Measurements on TiSb (P63/mmc) find a volume of 22.91 Å³/atom (diffraction). DFT-r2SCAN gives NiAs-type titanium monoantimonide (P63/mmc, hexagonal) a zero-point lattice expansion ΔV/V of 0.40 % of volume, an average atomic volume at 300 K of 22.26 A^3/atom, a crystal density (300 K) of 6.33 g/cm^3, a static bulk modulus B_0 of 92 GPa, a bulk modulus B at 0 K of 91 GPa and a bulk modulus B at 300 K of 89 GPa.